At the r²SCAN level, Gd2Sn (P63/mmc) shows a D_calc of 8.47 g/cm3, a formation energy with respect to competing phases of 1 meV atom⁻¹, an energy of cohesion of 4.52 eV per atom and a N(E_F) of 0.17 per eV per atom.

According to r²SCAN, LaRh2Bi (R-3m) has a Fermi-level DOS projected onto La 5d orbitals (per eV per La atom) of 0.43, a Fermi-level DOS projected onto La 4f orbitals (per eV per La atom) of 0.076, a Fermi-level DOS projected onto Rh 4d orbitals (per eV per Rh atom) of 0.68, a Fermi-level DOS projected onto Bi 6s orbitals (per eV per Bi atom) of 0.016 and a Fermi-level DOS projected onto Bi 6p orbitals (per eV per Bi atom) of 0.52.

According to r2SCAN with HSE06 band edges, Te vacancy in TeO3 (R-3c) has a zero-phonon line energy E_ZPL for capture of an electron by the defect with charge +4 of 1.60 eV, a d_FC (electron capture, initial charge state +4) of 0.60 eV, an average phonon energy for electron capture in charge state +4 of 66 meV, a lower-bound estimate of the Huang–Rhys parameter S for electron trapping in charge state +4 of 9.1, a classical nonradiative multiphonon (NMP) barrier for electron capture in charge state +4 of 0.41 eV and a peak photon energy emitted if electron capture by the +4 charge state is radiative of 1.00 eV.

At the r2SCAN+D3(BJ) level, orthorhombic Ca2ZnO3(100) surface (#36) (11.2 Å thick) shows a surface ionisation energy of 3.35 eV.

According to r2SCAN with HSE06 band edges, oxygen-site chlorine (Cl_O) in tetragonal PdTiO4 (#109) (Wyckoff site 8b, x = 0, y = 0.31, z = 0.99, at equilibrium with the host's decomposition phases) (remark: further charges may be stable) has a formation energy for E_F in the middle of the band gap of 2.64 eV.

At the r²SCAN level, Ag4Sb (I4/m) shows a Fermi-level DOS projected onto Ag 4d orbitals (per eV per Ag atom) of 0.045, a Fermi-level DOS projected onto Sb 5s orbitals (per eV per Sb atom) of 0.076 and a Fermi-level DOS projected onto Sb 5p orbitals (per eV per Sb atom) of 0.52.

According to HSE06+D3(BJ), monoclinic Hf2SnPtSe8 (#10) has a frequency of the lowest Γ-point optical mode (negative values denote imaginary frequencies) of -60.38 cm⁻¹.

At the r²SCAN level, tetragonal Zr4NbAl3 (#123) shows a perceptual lightness L* of 82, a CIE a* of -3, a b* value of 3 and a chroma C* of 4.

According to r²SCAN, rhombohedral Sr6CaZr(BO3)6 (#148) has an upper limit of the phonon spectrum of 1380 cm⁻¹, a highest zone-center longitudinal optical phonon frequency of 1380 cm⁻¹, a ⟨ω_ph⟩ of 466 cm⁻¹, a Debye temperature from the first moment of the phonon density of states of 893 K, a largest phonon band gap of 196 cm⁻¹ and a zero-point vibrational energy of 86.6 meV atom⁻¹.

According to r2SCAN+U+rVV10, tetragonal AgCoI4 (#82) has a D(E_F) with spin-orbit interaction of 0.79 per eV per atom.

According to r²SCAN, Ca2Au2GaAl3 (Cm) has a DOS(E_F) of 0.28 per eV per atom.

At the r²SCAN level, TiRhPdZn (I-4m2) shows a real dielectric function ε_1(633 nm) of 4.3 and an imaginary dielectric function ε_2(633 nm) of 25.

At the rVV10 level, h-GaTe ([11-20], [1-100] shear strain component = +1.8%) shows a frequency of the lowest Γ-point optical mode (negative values denote imaginary frequencies) of 16.57 cm⁻¹.

At the r²SCAN level, CdZn2SSe2 (I-4m2) shows a formation energy from the elements of -0.83 eV per atom.

According to r²SCAN, Mn2FeGa (P4/mmm) (remark: metallic, and in good metals electrons carry most of the heat) has a ratio of bulk modulus to shear modulus of 1.63, a longitudinal wave speed c_L of 4.93 km/s, a transverse sound velocity of 2.87 km/s, a Debye-averaged speed of sound of 3.18 km/s, a Debye temperature of 400 K and a κ_L,min of 1.1 W m-1 K-1.

According to r²SCAN, D03 Fe3Co (remark: without LO-TO splitting) has a highest Γ-point phonon frequency of 311 cm⁻¹.

According to TASK, monoclinic Co4AsP3S4 (#8) has a theoretical lowest direct band-gap energy E_dir of 0.323 eV.

According to r²SCAN, O 1s in zircon ScVO4 (reference: IrO2, in space group 136) has a binding energy E_B (E_VBM = 0) of 527.89 eV, a core-level shift (CLS) of -2.11 eV, an initial-state CLS of -3.35 eV and a screening contribution to ΔE_B of 1.23 eV.

At the r²SCAN level, triclinic ordered Hf0.875Zr0.125O2 (#1) (temp. 300 K) shows a phonon thermal conductivity (κ_ph) of 9.1 W m-1 K-1, a phonon thermal conductivity of the isotopically pure crystal of 9.1 W m-1 K-1, a phonon thermal conductivity for a grain size of 100 nm of 5.6 W m-1 K-1, a lattice component of thermal diffusivity of 3.2 mm²/s, a C_V per unit volume of 2.81 MJ/(m³ K) and a heat-capacity-weighted phonon–phonon linewidth in per cent of frequency of 1.7.

According to r²SCAN, orthorhombic LaAgAl3 (#63) has a spectral reflectance R(λ) at 450 nm of 52 %, a spectral reflectance R(λ) at 550 nm of 56 %, a spectral reflectance R(λ) at 633 nm of 58 % and a spectral reflectance R(λ) at 650 nm of 58 %.

According to r2SCAN+rVV10, orthorhombic FrRbAs3 (#69) has a theoretical E_g (direct) of 0.64 eV, a theoretical band gap including spin-orbit coupling of 0.55 eV and a theoretical SOC-corrected minimum direct gap of 0.64 eV.

According to r2SCAN+rVV10, monoclinic Cs2Y2US6 (#12) has a hole effective mass along the b axis of 38 m_0.

According to r²SCAN, CoSi3P3 (P21) has a theoretical band gap of 1.48 eV. Measurements on it find a band gap of 1.46 eV (powder, diffuse reflectance).

At the r²SCAN level, tetragonal Cr3Ni12Al (#123) shows a C11 of 267 GPa, a C12 of 158 GPa, a C13 of 160 GPa, a C33 of 266 GPa, a C44 of 146 GPa and a C66 of 147 GPa.

According to r²SCAN, rhombohedral Zn2In2O5 (#160) has a bulk modulus of 154 GPa.

At the r²SCAN level, Ho4Ni2InGe4 (C2/m) (remark: metallic, and in good metals electrons carry most of the heat) shows a ratio of bulk modulus to shear modulus of 1.57, a longitudinal wave speed c_L of 4.46 km/s, a transverse sound velocity of 2.62 km/s, a Debye-averaged speed of sound of 2.90 km/s, a Debye temperature of 321 K and a κ_L,min of 0.75 W m-1 K-1.

At the r2SCAN+rVV10 level, monoclinic KHC2O4(11-2) surface (#14) (terminated by O over K, from the bulk band edges) shows an E_vac − E_CBM of 3.03 eV.

According to r2SCAN+rVV10, InGaAlOx glass (In:Ga:Al = 67:17:16) (remark: a learned potential made the glass) has an optical dielectric constant of 4.05 and a zero-frequency dielectric constant of 14.1.

According to r²SCAN, cubic La2Pd2O7 (#227) has a lanthanum phonon band centre of 137 cm⁻¹, a palladium phonon band centre of 240 cm⁻¹ and an oxygen phonon band centre of 416 cm⁻¹.

At the r²SCAN level, orthorhombic V3NiPt4 (#47) shows a plasma frequency ω_p of 2.77 eV, a √⟨v_F²⟩ of 2.32 ×10⁵ m/s, an electrical resistivity times electron MFP of 16.9 ×10⁻¹⁶ Ω m², a minimum plasma frequency of 2.61 eV, a largest principal value of ω_p of 2.89 eV and a ρλ along the most favorable axis of 14.9 ×10⁻¹⁶ Ω m².

According to r2SCAN shifted to the HSE06 gap, tetragonal KCuCl2F (#140) has a refractive index perpendicular to the c axis at 589 nm of 1.97 and a refractive index for 589 nm light polarised parallel to the c-axis of 1.94.

According to r2SCAN+U+rVV10, K3Cu2Br7 (I4/mmm) has a formation energy from the elements of -1.18 eV per atom.